First-principles data

| formula | symmetry | system | theory | remark | result | experiment |
|---|---|---|---|---|---|---|
| glassy Co₀.₅₇Ni₀.₂₇Y₀.₁₆ | - | - | r2SCAN | a learned potential made the glass | vibrational entropy at 300 K 3.98 k_B per atom; zero-point energy 32.1 meV/atom | - |
| La₆CoSn₂ | Fm3̄m, #225 | - | r2SCAN | - | energy above hull 10 meV/atom; cohesive energy 4.39 eV/atom; states at Fermi level 0.63 per eV per atom; unenhanced Sommerfeld coefficient 13.41 mJ/(mol K²); density 6.73 g/cm³; formation energy with spin-orbit coupling -0.517 eV/atom | - |
| CePd₆Cd | P4/mmm, #123 | - | r2SCAN | - | energy above hull 0.0 meV/atom; cohesive energy 4.32 eV/atom; states at Fermi level 0.24 per eV per atom; unenhanced Sommerfeld coefficient 4.56 mJ/(mol K²); density 11.09 g/cm³ | - |
| RuCuAl₂ | Fm3̄m, #225 | - | r2SCAN | - | lowest optical phonon at the zone centre (negative if imaginary) 161.3 cm⁻¹; mean linear thermal expansion coefficient at 300 K 10.56 10⁻⁶/K; mean Grüneisen parameter at 300 K 1.966; heat capacity at constant pressure at 300 K 92.72 J/(mol K); entropy at 298.15 K 111.20 J/(mol K) | - |
| Ta4RhFe3 | P4/mmm | +1.5% shear strain between [100] and [001] | PBEsol+DMFT | - | electronic heat capacity coefficient γ 66.944 mJ/(mol K²) | - |
| ZrIrAl | P-62m | - | r2SCAN | - | energy above hull 19 meV/atom; cohesive energy 6.47 eV/atom; states at Fermi level 0.57 per eV per atom; unenhanced Sommerfeld coefficient 4.05 mJ/(mol K²); density 9.91 g/cm³; formation energy with spin-orbit coupling -1.003 eV/atom | - |
| Sr₃Ca₃V₄O₁₄ | Cmmm, #65 | - | PBEsol+DMFT | - | electronic heat capacity coefficient γ 31.22 mJ/(mol K²) | - |
| Ag₂ZnSnS₃ | P2₁, #4 | - | PET-MAD, harmonic, at constant volume, on a structure that the potential relaxed and DFT didn't | - | harmonic heat capacity at 298 K by a learned potential 163.1 J/(mol K) | - |
| LiIr₃ | Imm2, #44 | - | r2SCAN | - | energy above hull 0.0 meV/atom; cohesive energy 5.94 eV/atom; states at Fermi level 0.66 per eV per atom; unenhanced Sommerfeld coefficient 6.24 mJ/(mol K²); density 17.82 g/cm³; formation energy with spin-orbit coupling -0.202 eV/atom | - |
| K2UCl6 | P-1 | - | r2SCAN+U | - | vibrational entropy (50 K) 78.3 J/(mol K); vibrational entropy (100 K) 173.7 J/(mol K); vibrational entropy (200 K) 304.2 J/(mol K); vibrational entropy (298 K) 388.8 J/(mol K); vibrational entropy (600 K) 541.8 J/(mol K); vibrational entropy (1000 K) 656.1 J/(mol K) | - |
| La₂Ni₃ | Immm, #71 | - | r2SCAN | - | energy above hull 2 meV/atom; cohesive energy 4.63 eV/atom; states at Fermi level 0.53 per eV per atom; unenhanced Sommerfeld coefficient 6.30 mJ/(mol K²); density 7.94 g/cm³ | - |
| Ni6Zn2N | - | (111) film, about 12 Å thick (on the ordered crystal's own axes), with Cu for the outermost Ni | PBEsol+DMFT | - | electronic heat capacity coefficient γ 18.513 mJ/(mol K²) | - |
| Fe₂Pd₅Cu | I4/mmm, #139 | - | r2SCAN | - | energy above hull 21 meV/atom; cohesive energy 4.36 eV/atom; states at Fermi level 0.33 per eV per atom; unenhanced Sommerfeld coefficient 6.24 mJ/(mol K²); density 10.49 g/cm³ | - |
| NiGe₂O₆ | P4₂/mnm, #136 | - | r2SCAN, quasi-harmonic to first order, at constant pressure, with the electrons' part, if any | - | heat capacity at constant pressure at 300 K by r2SCAN 154.8 J/(mol K) | - |
| SrIrN | P4₂/mmc, #131 | - | r2SCAN | - | energy above hull 0.0 meV/atom; cohesive energy 5.29 eV/atom; states at Fermi level 0.26 per eV per atom; unenhanced Sommerfeld coefficient 1.83 mJ/(mol K²); density 8.76 g/cm³; formation energy with spin-orbit coupling -0.711 eV/atom | - |
| La2Ni2GeAs | Amm2 | - | PBEsol+DMFT | - | electronic heat capacity coefficient γ 8.310 mJ/(mol K²) | - |
| Ca₁₃Zn₂ | P1̄, #2 | - | r2SCAN | - | energy above hull 36 meV/atom; cohesive energy 2.03 eV/atom; states at Fermi level 0.87 per eV per atom; unenhanced Sommerfeld coefficient 30.6 mJ/(mol K²); density 1.87 g/cm³ | - |
| Hf₂CuAu | P4mm, #99 | - | r2SCAN | - | energy above hull 17 meV/atom; cohesive energy 5.38 eV/atom; states at Fermi level 0.54 per eV per atom; unenhanced Sommerfeld coefficient 5.08 mJ/(mol K²); density 14.22 g/cm³; formation energy with spin-orbit coupling -0.388 eV/atom | - |
| YRuSi₃ | I4mm, #107 | - | r2SCAN | - | energy above hull 37 meV/atom; cohesive energy 5.58 eV/atom; states at Fermi level 0.36 per eV per atom; unenhanced Sommerfeld coefficient 4.20 mJ/(mol K²); density 5.37 g/cm³ | - |
| LaRh₃B₂ | P6/mmm, #191 | - | r2SCAN | - | energy above hull 20 meV/atom; cohesive energy 6.16 eV/atom; states at Fermi level 0.49 per eV per atom; unenhanced Sommerfeld coefficient 6.90 mJ/(mol K²); density 9.52 g/cm³ | Sommerfeld coefficient 11.82 mJ/(mol K²) (from the heat capacity, on a polycrystal) |
| La₂NiSb | Amm2, #38 | keeping the Sc₂NiSb lattice | PBEsol+DMFT | - | electronic heat capacity coefficient γ 7.576 mJ/(mol K²) | - |
| VFeRhPt | Pmmm, #47 | - | PBEsol+DMFT | - | electronic heat capacity coefficient γ 21.384 mJ/(mol K²) | - |
| Hf₆ZnIn₅ | Cmmm, #65 | - | r2SCAN | - | energy above hull 23 meV/atom; cohesive energy 4.54 eV/atom; states at Fermi level 0.60 per eV per atom; unenhanced Sommerfeld coefficient 17.0 mJ/(mol K²); density 11.4 g/cm³; formation energy with spin-orbit coupling -0.239 eV/atom | - |
| RbV(SO₄)₂ | R3̄, #148 | - | r2SCAN+U | - | isochoric heat capacity (50 K) 44 J/(mol K); isochoric heat capacity (100 K) 94 J/(mol K); isochoric heat capacity (200 K) 155 J/(mol K); isochoric heat capacity (298 K) 196 J/(mol K); isochoric heat capacity (600 K) 257 J/(mol K); isochoric heat capacity (1000 K) 282 J/(mol K) | - |